Computed values

We ran r2SCAN+rVV10 on Ba3S4I2 (C2/c) and found that its elastic modulus c11 is 55.7 GPa, its elastic modulus c12 is 24.7 GPa, its elastic modulus c13 is 25.7 GPa, its elastic modulus c22 is 54.6 GPa, its elastic modulus c23 is 23.3 GPa and its elastic modulus c33 is 46.8 GPa.
We ran r2SCAN+rVV10 on CrPSeS3 (C2/m) (at 300 K) and found that its median speed of heat-carrying phonons along the highest-κ direction is 2.6 km s⁻¹ and its κ-weighted median phonon lifetime for transport along the most conductive direction is 26 ps.
When NbAl (P21/m) is calculated with r2SCAN, the reflectivity for light of wavelength 450 nm is 53 %, the reflectivity for light of wavelength 550 nm is 51 %, the reflectivity for light of wavelength 633 nm is 53 % and the reflectivity for light of wavelength 650 nm is 53 %.
We ran r2SCAN on antiperovskite Ca3BiN and found that its electric field gradient V_zz at Ca is -9.08 ×10²¹ V/m², its asymmetry parameter η of the Ca EFG tensor is 0.00, its magnitude of e²qQ/h at the Ca site is 8.95 MHz, its Ca NQR frequency ν_NQR (highest line) is 1.92 MHz, its electric field gradient V_zz at Bi is 0.00 ×10²¹ V/m² and its electric field gradient V_zz at N is 0.00 ×10²¹ V/m².
We ran B3LYP on α-ThC2 and found that its ΔH_f is -0.4 eV/atom. In the lab, it shows a formation enthalpy of -117.2 kJ/mol (monoclinic, 298 K).
We ran r2SCAN on NaCuHfSe3 (Pnma) and found that its volume per atom is 22 Å^3/atom. Experiment gives it a volume of 22.00 Å³/atom (diffraction).
When ScRuAl2 (P21/m) is calculated with r2SCAN, the shear modulus μ is 50.6 GPa, the Young's modulus (Y) is 133 GPa, the Poisson coefficient is 0.31, the ρ is 4.97 g/cc, the hydrostatic bulk modulus is 117 GPa and the universal anisotropy index (5G_V/G_R + K_V/K_R − 6) is 1.1.
We ran r2SCAN + SOC on p-type carriers in BaCa2MgSi2O8 (P-3m1) and found that its thermoelectric power (TEP) at 600 K with doping of 1e+18 per cubic centimetre is 781 μV/K, its thermoelectric power (TEP) at 600 K with doping of 1e+19 per cubic centimetre is 583 μV/K, its thermoelectric power (TEP) at 600 K with doping of 1e+20 per cubic centimetre is 386 μV/K and its thermoelectric power (TEP) at 600 K with doping of 1e+21 per cubic centimetre is 205 μV/K.